DFT results

Pt₄Y₃Ca (space group Pm, no. 6) by r2SCAN -> V_zz at the Ca nucleus -1.28 ×10²¹ V/m², Ca quadrupolar asymmetry parameter η_Q 0.49, Ca quadrupolar coupling magnitude 1.27 MHz, highest ν_NQR(Ca) 0.265 MHz
BiTeI (space group P2₁/m, no. 11), iodine vacancy (V_{I}), atomic chemical potentials pinned by the products of host decomposition by r²SCAN+rVV10 with HSE06 band edges -> formation energy with the Fermi level at midgap 0.88 eV
AgYSr₂S₄ (space group P2/m, no. 10) by r2SCAN -> modulus of elasticity in shear 29.4 GPa, Young's modulus E 76.0 GPa, Poisson's ratio σ 0.29, mass density 4.26 g cm⁻³, bulk modulus of elasticity 61.6 GPa, Ranganathan–Ostoja-Starzewski anisotropy index 0.25
CuCsI₂ (space group P4/nmm, no. 129) by optB86b-vdW -> mean atomic volume 37.2 A^3/atom
AlCuIr₂ (space group P4/mmm, no. 123) by PBEsol -> B_0 258 GPa
TiLa₃As₅ (space group P6₃/mcm, no. 193) by r2SCAN -> ρλ product along the least favorable axis 71.7 ×10⁻¹⁶ Ω m²
CdPbAs₂O₇ (space group P1̄, no. 2) by r2SCAN -> mean atomic volume 13.9 A^3/atom
Cs2CaH2F2 (space group I4/mmm) by r2SCAN -> V_zz at the F nucleus 1.13 ×10²¹ V/m², F quadrupolar asymmetry parameter η_Q 0.17
NiAs-type PtSb (space group P63/mmc), (0001) surface, ending in Pt over Sb by r2SCAN -> work function 4.60 eV
Y₆GeSi₂S₃ (space group C2/m, no. 12) by r2SCAN -> DOS at E_F 0.19 per eV per atom
Pm3̄m LaPd₃(100) grown on Fm3̄m calcium oxide (100) by r²SCAN+rVV10 (remark: this method failed a lab check: work of separation) -> interfacial work of separation 1.33 J m-2
Cd₂Mg₂RbAs₃ (space group R3̄m, no. 166) by r²SCAN+rVV10 -> closest Mg–As contact distance 2.59 Å, closest Cd–As contact distance 2.63 Å, closest Rb–As contact distance 3.51 Å
Sr₄LiB₃N₆ (space group Im3̄m, no. 229) by SCAN -> mean atomic volume 14.7 A^3/atom; vs experiment: volume = 14.80 Å³/atom (diffraction)
Na3CaMgCr3Si8O24 (space group P2) by r²SCAN+U -> valence band edge splitting ΔE_v between spin channels 1.01 eV, conduction band edge splitting ΔE_c between spin channels 0.84 eV
ReAg₃Cl₂F₆ (space group C2/m, no. 12) by HSE06 -> calculated E_g (direct) 1.48 eV
Ti₃Hf₂MgN₆ (space group C2/m, no. 12) by HSE06 -> calculated bandgap energy 0.00 eV
PuSrCl₄ (space group C2/c, no. 15) by r²SCAN+rVV10 -> electron effective mass for density of states calculations 5.5 mₑ, conduction-band effective DOS at room temperature 3.3e+20 cm⁻³, energy offset of the next same-spin conduction band 0.05 eV, separation between E_c↑ and E_c↓ 0.56 eV, effective mass (holes) 49 mₑ, hole DOS mass m_dh 21 mₑ
BaCuTe₂O₆ (space group C2/c, no. 15), at T = 600 K by r2SCAN -> a-axis lattice thermal conductivity of a single 100 nm grain 0.66 W m-1 K-1, lattice thermal conductivity κ_L of an individual 100 nm crystallite along the b axis 1.2 W m-1 K-1, c-axis κ_ph within one 100 nm crystallite 1.0 W m-1 K-1
InCr₂C (space group R3m, no. 160) by HISS -> calculated bandgap energy 0.00 eV
Ni₃FeMn₄ (space group Fmm2, no. 42) by r2SCAN (remark: doubtful: the cell isn't fully relaxed) -> density of states within about 0.4 eV of the Fermi energy 0.824 states/eV per atom, spin polarisation near the Fermi level -20.06 %, largest local spin magnetic moment μ_spin 3.599 μ_B, formation energy referenced to the Pmmn phases of MnFe and MnNi -375.9 meV atom⁻¹
wurtzite GaN (space group P6₃mc, no. 186), calcium substitutional on gallium (Ca_{Ga}), at the chemical potential limit most favorable to the defect by r²SCAN with HSE06 band edges (remark: further charges may be stable) -> defect formation energy of the 0 charge state for E_F at the valence band edge 3.21 eV, defect formation energy of the -1 charge state for E_F at the valence band edge 3.95 eV
FeKRb₂F₆ (space group Fm3̄m, no. 225) by r²SCAN+U -> energy above the ground-state hull 0.0 meV atom⁻¹, mass density 3.61 g cm⁻³
FeSc₂ (space group I4/mmm, no. 139) by r2SCAN -> closest Sc–Fe contact distance 2.66 Å
ZrHfCa₂N₄ (space group P2/m, no. 10) by r2SCAN -> B_0 178 GPa
Aurivillius-phase Ta₂Bi₂CaO₉ (space group Cmc2₁, no. 36) by r2SCAN -> mass density 8.55 g cm⁻³, signed distance to the hull of all other phases (positive above) -25 meV atom⁻¹, atomisation energy per atom 6.04 eV/atom
cubic RbCdF3 (space group Pm-3m), holes by HSE06 + spin-orbit coupling -> S (900 K, doping 1e+18 cm⁻³) 783 μV K⁻¹, S (900 K, doping 1e+19 cm⁻³) 584 μV K⁻¹, S (900 K, doping 1e+20 cm⁻³) 386 μV K⁻¹, S (900 K, doping 1e+21 cm⁻³) 187 μV K⁻¹
Pm-3m LiTl(110) on Pnma PdSi(111) by r²SCAN+rVV10 -> interfacial work of separation 1.80 J m-2, shortest interatomic distance across the interface 2.49 Å, contact potential difference Φ(LiTl) − Φ(PdSi) -0.81 eV
Dion–Jacobson Ta₃Sr₂RbO₁₀ by r2SCAN -> energy separation ΔE to the next valence band 0.00 eV
ε-Bi2O3 (space group Pccn), N on O's site, site 8e at 0.13 0.06 0.83, in the growth that favours it most by r²SCAN with HSE06 band edges -> defect formation energy of the +3 charge state for E_F at the valence band edge -0.83 eV, defect formation energy of the +2 charge state for E_F at the valence band edge 0.45 eV, defect formation energy of the 0 charge state for E_F at the valence band edge 3.39 eV, defect formation energy of the -1 charge state for E_F at the valence band edge 4.64 eV
TaFeO₄ (space group P2/c, no. 13), at T = 300 K by r²SCAN+U -> median mean free path of heat carriers 48 nm, median phonon group velocity (heat-carrying modes) 2.9 km s⁻¹, median lifetime of the phonons responsible for heat conduction 13 ps
glassy (ZnO)₀.₅₈₄(In₂O₃)₀.₂₄₂(SnO₂)₀.₁₇₄ by r2SCAN (remark: a learned potential made the glass) -> DC dielectric constant 14.242
SrNiOsO6 (space group P312) by r²SCAN+U -> energy above the ground-state hull 29 meV atom⁻¹, mass density 5.87 g cm⁻³, E_form (SOC) -1.658 eV/atom